Computed values

With r²SCAN+rVV10, we obtain for BiF3 (space group P-3m1) a V/N of 16.3 Å^3/atom. In the lab, BiF3 (Fm-3m) shows a volume of 12.09 Å³/atom (295 K, diffraction).
Calculations on ordered ZnS0.5Se0.5 (space group No. 156) with PBEsol+D3(BJ) yield a V/N of 20.1 Å^3/atom.
With DFT (PBEsol), we obtain for B3 AlSb ((001) plane strained biaxially by +1.5%) a theoretical direct gap Eg,dir of 1.244 eV. Experiment gives unstrained AlSb (F-43m) a smallest direct gap of 2.2 eV.
With r²SCAN+U, we obtain for TiOF2 (space group No. 98) (element: K) an average binding energy of interstitial K of 2.89 eV/atom, an average potassium insertion voltage of 2.89 V, a volume expansion upon K insertion of 2.9 %, a potassium atoms accommodated per host formula unit of 0.25 and an energy above the convex hull of competing phases when fully loaded with potassium of 36 meV per atom.
Calculations on Cs2NbOBr5 (space group Cmcm) with DFT (r2SCAN) yield a density of 4.16 g/cm3, an energy above the convex hull of competing phases of 19 meV per atom and an atomisation energy per atom of 3.72 eV/atom.
Calculations on Li2Ce3P2O4 (space group I4/mmm) with DFT (r2SCAN) yield a V/N of 15.4 Å^3/atom.
Calculations on zinc-blende GaAs (space group No. 216) ((111) plane strained biaxially by -4.5%) with WC yield an electron band mass of 0.04 mₑ. Experimentally, unstrained GaAs (zinc blende, F-43m) has an electron mass of 0.067 m_e (0 K).
Calculations on MnThSi (space group No. 129) with r²SCAN with spin-orbit coupling, self-consistent yield a MCA constant K from self-consistent r2SCAN calculations of 0.68 MJ/m³ and a magnetocrystalline anisotropy energy per magnetic site in r2SCAN with self-consistent spin-orbit coupling of 0.265 meV.